First-principles data

r²SCAN gives tetragonal YPd6Cu in P4/mmm, no. 123 an Y 4d PDOS per atom integrated over occupied states of 1.9, an occupied Y 4d band center relative to the Fermi level of -2.87 eV, a Pd 4d PDOS per atom integrated over occupied states of 9.3, an occupied Pd 4d band center relative to the Fermi level of -2.55 eV, a Cu 3d PDOS per atom integrated over occupied states of 9.8 and an occupied Cu 3d band center relative to the Fermi level of -1.97 eV.

As measured, YbPo (Fm-3m) has a volume of 35.00 Å³/atom (diffraction). r²SCAN predicts that cubic YbPo in Fm-3m, no. 225 has an average volume per atom of 33.7 Å³ per atom.